DFT results

When Th2NiSi2 (C2/m) is calculated with the RPA on the volume (on r2SCAN's orbitals), the RPA equilibrium volume is 20.97 Å³/atom.

We ran the RPA on the volume (on r2SCAN's orbitals) on Mg2V2O7 (C2/m) and found that its RPA equilibrium volume is 12.13 Å³/atom. In experiments on Mg2V2O7 (P-1), the volume is 12.13 Å³/atom (diffraction).